DFT results

| Formula | Symmetry | Case | Method | Average volume per atom [Å^3/atom] | experiment |
|---|---|---|---|---|---|
| AuTeBr | P21/c | - | r2SCAN+rVV10 | 28.9 | - |
| LaV2CoIr | Cmcm | - | PBEsol | 17.1 | - |
| Co2 U1 | Fd-3m, No. 227 | - | r2SCAN | 13.6 | volume 14.16 Å³/atom (diffraction) |
| Pd4S | P-421c | -1% uniaxial strain along [110] | r2SCAN | 14.9 | - |
| Gd2 O4 Sr1 | Pnma, No. 62 | - | r2SCAN | 15.1 | volume 15.12 Å³/atom (diffraction) |
| Ti6ZnGa | Pm-3 | +4.5% biaxial strain in the (001) plane | PBEsol | 16.6 | - |
| Ag1 O6 Pu1 Rh1 | C2/c, No. 15 | - | r2SCAN | 12.9 | - |
| Al2 Cd1 I8 Zn1 | P1, No. 1 | - | r2SCAN+D3(BJ) | 39.0 | - |
| Ga1 Mo1 Nb1 Sc1 | P4mm, No. 99 | -0.5% biaxial strain in the (110) plane | PBEsol | 17.0 | - |
| Mo1 Nb2 Ti3 | P21/m, No. 11 | - | r2SCAN | 17.0 | - |
| Ga1 Mn1 Sn1 | I4/mmm, No. 139 | - | r2SCAN | 18.9 | - |
| F7 Gd2 Rb1 | Cmmm, No. 65 | - | r2SCAN | 18.1 | - |